With HSE, we obtain for In6O12Sb (space group No. 148) a calculated bandgap E_g for a single spin orientation of 3.15 eV. With r²SCAN, we obtain for Cu2Gd (space group No. 74) a Gd 5d PDOS at E_F (states/eV/Gd atom) of 0.98, a Gd 4f PDOS at E_F (states/eV/Gd atom) of 0.052 and a Cu 3d PDOS at E_F (states/eV/Cu atom) of 0.074. Calculations on InRh4Te8 (space group F-43m) with r2SCAN+rVV10 yield an interband imaginary permittivity ε″ at 3 eV of 10 and an interband imaginary permittivity ε″ at 5 eV of 6.6. Calculations on GeOs (space group No. 198) with r²SCAN yield a mass density of 14.81 g/cc, an energy above the convex hull of competing phases of 170 meV/atom and an atomization energy per atom of 5.88 eV atom⁻¹. With HSE, we obtain for AlClGa2HP3 (space group No. 12) a calculated bandgap energy of 2.30 eV. With r2SCAN+rVV10, we obtain for Br6In2Th (space group No. 15) an In 5s orbital occupancy per atom of 1.9, a centre of gravity of the occupied In 5s states with respect to the top of the valence band of -2.05 eV, an In 5p orbital occupancy per atom of 0.8, a Th 6d orbital occupancy per atom of 2.1, a Th 5f orbital occupancy per atom of 0.6 and a centre of gravity of the occupied Th 5f states with respect to the top of the valence band of -1.80 eV. With r²SCAN, we obtain for CdHgMg2Se4 (space group No. 82) a lattice parameter a of 6.039 Å, a cell length c of 12.13 Å, a mass density of 5.084 g/cc and a mean nearest-neighbor separation of 2.595 Å. With Meep, on r2SCAN with the gap of HSE06, we obtain for CrO3Rb2 (space group No. 15) a wire-grid PER at 365 nm of 0.1 dB and a wire-grid polarizer transmittance at 365 nm of 96 %. With HSE, we obtain for Se2SnTe2Zr (space group No. 10) a mean density of states in a window of roughly ±0.2 eV centred on E_F of 0.229 states/eV per atom. With r2SCAN + SOC, we obtain for CrInO3 (space group No. 148) a spin contribution to the magnetization of 0.62 T. Calculations on MgCdSeS (space group R3m) with r2SCAN+rVV10 yield a principal EFG component V_zz at the Se site of -2.29 ×10²¹ V/m², a selenium electric field gradient (EFG) asymmetry parameter of 0.00, a principal EFG component V_zz at the S site of 2.38 ×10²¹ V/m², a sulfur electric field gradient (EFG) asymmetry parameter of 0.00, a magnitude of C_Q(S) of 3.99 MHz and a frequency of the uppermost S NQR line of 1.99 MHz. With r²SCAN, we obtain for MgPt4P6 (space group C2/c) an enthalpy of formation of -0.78 eV atom⁻¹. Calculations on GaS2Se3Y6 (space group No. 12) with r²SCAN yield an elastic constant C46 of 22.8 GPa. Calculations on HgMg2Se5Zn2 (space group No. 119) with HSE yield a V/N of 25.6 Å³ per atom. With SevenNet-l3i5 (machine-learned potential), we obtain for Cu3Ti2 (space group No. 139) ((001) plane strained biaxially by +1%) a V/N of 14.0 Å³ per atom. When unstrained Cu3Ti2 (I4/mmm) is measured, the volume is 13.77 Å³/atom (diffraction). Calculations on the (1 1 0) face of In2SiTe (space group No. 122) with r²SCAN yield an E_vac − E_VBM of 4.97 eV. Calculations on AgMgP (space group No. 194) with r²SCAN yield a Re(ε) at 633 nm of 19 and an imaginary permittivity ε″ at 633 nm of 15. Calculations on AuMg3Pd5Zn3 (space group No. 44) with HSE yield a V/N of 15.2 Å³ per atom. With r²SCAN, we obtain for MgPt2Sc (space group No. 123) an interband imaginary permittivity ε″ at 3 eV of 8.4 and an interband imaginary permittivity ε″ at 5 eV of 10. With r2SCAN+rVV10, we obtain for BaSr2I6 (space group C2/c) a magnetization M of 0.00 μB per atom. With r²SCAN, we obtain for HfRh2 (space group No. 65) a principal EFG component V_zz at the Hf site of 3.58 ×10²¹ V/m², a hafnium electric field gradient (EFG) asymmetry parameter of 0.71, a magnitude of C_Q(Hf) of 292 MHz and a frequency of the uppermost Hf NQR line of 59.2 MHz. Calculations on ZnCdSn3O8 (space group Cm) (+1% uniaxial strain along [010]) with HSE yield a calculated minimum direct band gap of 2.976 eV. Calculations on a neutral Se vacancy in Cd2HgSeTe2 (space group No. 5) (24-atom supercell) with r²SCAN yield a calculated HOMO-LUMO energy gap ΔE_HL of 0.128 eV. With r²SCAN, we obtain for hexagonal InGaO3 (space group P63/mmc) an electron effective mass m* of 0.23 m_0.